Compound  Symmetry  System  Functional  Result  experiment
double perovskite Ba2MnWO6  -  -  GW (G0W0 from r2SCAN)  theoretical least direct gap 3.19 eV; theoretical band gap with spin-orbit coupling 3.14 eV; quasiparticle weight at valence top 0.72; quasiparticle weight at conduction bottom 0.78  -
orthorhombic Ce2PdS4  Fdd2  -  hybrid DFT (HSE06)  theoretical least direct gap 0.38 eV  -
monoclinic Ge3SiO8  P2_1/c  -  DFT (r2SCAN)  theoretical least direct gap 3.12 eV  -
orthorhombic Li2ZnN2H2  Pbcn  -  hybrid DFT (HSE06)  theoretical least direct gap 3.18 eV; theoretical band gap with spin-orbit coupling 3.18 eV  -
tetragonal SrCuAs  I4_1md  -  hybrid DFT (HSE06)  theoretical least direct gap 0.81 eV; theoretical band gap with spin-orbit coupling 0.59 eV; theoretical least direct gap with spin-orbit coupling 0.80 eV  -
trigonal Rb3TlBe2F8  P-3m1  -  hybrid DFT (HSE06)  theoretical least direct gap 6.31 eV; theoretical band gap with spin-orbit coupling 6.01 eV; theoretical least direct gap with spin-orbit coupling 6.04 eV  -
monoclinic Ag2CuMnO4  P2/m  -  hybrid DFT (HSE06)  theoretical least direct gap 1.76 eV  -
orthorhombic Mg2VO2(BO3)  Pbam  -  hybrid DFT (HSE06)  theoretical least direct gap 2.96 eV  -
rhombohedral TlH3F4  R-3c  -  hybrid DFT (HSE06)  theoretical least direct gap 6.77 eV; theoretical band gap with spin-orbit coupling 6.00 eV; theoretical least direct gap with spin-orbit coupling 6.43 eV  -
chalcopyrite AgInSe2  -  structure relaxed with r2SCAN+rVV10  CAM-B3LYP  theoretical least direct gap 3.29 eV  band gap = 1.2 eV (chalcopyrite, direct)
FeClF6  P21  -  r2SCAN+U+rVV10  theoretical least direct gap 3.60 eV  -
Ra2MnAs2  Ibam  -  r2SCAN+rVV10  theoretical least direct gap 0.97 eV; theoretical band gap with spin-orbit coupling 0.98 eV  -
SiO2  C2/m  -  hybrid DFT (HSE06)  theoretical least direct gap 7.65 eV  SiO2 (P42/mnm): optical gap = 8.75 eV (single crystal, 290 K, optical absorption threshold)
monoclinic CsBiZnSe3  P2_1/m  -  r2SCAN+rVV10  theoretical least direct gap 2.22 eV; theoretical band gap with spin-orbit coupling 1.33 eV  -
orthorhombic Ag2GeTe2S  Cmc2_1  -  hybrid DFT (HSE06)  theoretical least direct gap 0.90 eV  -
tetragonal GaAlSb2  P-4m2  -  DFT (r2SCAN)  theoretical least direct gap 0.89 eV  -